{"compound": "Cr2PdTe6", "space_group": "P-31m", "method": "PBEsol+SOC", "net magnetization [μB/atom]": 0.58}
{"compound": "Ca3ZrTa3N8", "space_group": "No. 166", "method": "r²SCAN", "plasma frequency ωp [eV]": 3.12, "root mean square (RMS) electron velocity on the Fermi surface [×10⁵ m/s]": 5.67, "λ × ρ0 [×10⁻¹⁶ Ω m²]": 28.7, "min. plasma freq. [eV]": 2.88, "maximum plasma frequency [eV]": 3.24, "resistivity × MFP along the best axis [×10⁻¹⁶ Ω m²]": 27.2}
{"compound": "BaSrTiS4", "space_group": "No. 11", "method": "r2SCAN+rVV10", "energy above the ground-state hull [meV/atom]": 20, "cohesion energy [eV per atom]": 5.16, "ρ_calc [g cm⁻³]": 3.56}
{"compound": "SrMg2SbBi", "space_group": "P3m1", "method": "PBEsol+D3(BJ)", "E_f [eV per atom]": -0.69}
{"compound": "CaPdGa6", "space_group": "P4/mmm", "method": "r²SCAN", "density of states at the Fermi level [per eV per atom]": 0.26}
{"compound": "(O2)PdF5", "space_group": "P1", "method": "r2SCAN+rVV10", "bulk modulus (K) [GPa]": 22.9}
{"compound": "rock-salt KBr", "space_group": "Fm-3m", "system": "(001) surface, 16.4 Å film", "method": "WC", "surface electron affinity (EA) [eV]": 1.58, "measured": "KBr (Fm-3m): surface electron affinity 0.9 eV (published photoelectric threshold minus luminescence-excitation gap)"}
{"compound": "YIr4B4", "space_group": "No. 86", "system": "neutral yttrium vacancy, Y-rich chemical potentials", "method": "r²SCAN", "E_form [eV]": 4.35}
{"compound": "C19H15N3OS", "space_group": "P21", "method": "r2SCAN+rVV10", "calculated smallest direct gap [eV]": 2.62}
{"compound": "Bi in place of Ge at the interface of NiGe(001) on Ge(001)", "system": "1.03×10¹⁴ per cm²", "method": "HSE06", "remark": "the contact is strongly strained; an idealized interface; the same calculation in r2SCAN failed its lab check", "site energy w.r.t. the main interface site (substitutional, bulk-like Ge) [eV]": 1.47, "relative energy (Ge site in the 3rd Ge atomic layer vs. main interface site) [eV]": 0.58, "energy difference ΔE for Ge-site substitution in the first Ge atomic layer, measured from the main interface site [eV]": 0.12, "energy to move the dopant from the main interface site to the Ge site in the third atomic layer of NiGe [eV]": 0.00, "E_rel (Ge site, NiGe interior, main interface site = 0) [eV]": 1.35}
{"compound": "Cs4IrO4", "space_group": "No. 12", "method": "r²SCAN", "B/G": 2.24, "longitudinal sound velocity [km s⁻¹]": 2.73, "transverse wave speed cT [km s⁻¹]": 1.44, "mean sound velocity vm [km s⁻¹]": 1.61, "T_Debye [K]": 165, "minimum lattice contribution to the thermal conductivity [W/(m·K)]": 0.37}
{"compound": "Rb6Sn5I6F10", "space_group": "No. 12", "method": "r2SCAN+rVV10", "iodine 5p occupation number per atom": 5.4, "centre of gravity of the occupied I 5p states with respect to the top of the valence band [eV]": -1.90, "fluorine 2p occupation number per atom": 5.7, "centre of gravity of the occupied F 2p states with respect to the top of the valence band [eV]": -4.74}